Simulation summary

H₆IrPbTl [P3m1] by r²SCAN → computed min. direct gap 2.44 eV, computed band gap in the presence of spin-orbit coupling 2.14 eV
O₂Si [Immm] by HSE → computed min. direct gap 7.24 eV; vs lab value: O2Si (P42/mnm): optical gap = 8.75 eV (single crystal, 290 K, optical absorption threshold)
Cs₂CuP [Cmcm] by HSE → computed min. direct gap 1.80 eV, computed band gap in the presence of spin-orbit coupling 1.58 eV
Na2HgZrSe4 [P2/m] by HSE → computed min. direct gap 0.97 eV, computed band gap in the presence of spin-orbit coupling 0.87 eV, computed E_g^dir (with SOC) 0.96 eV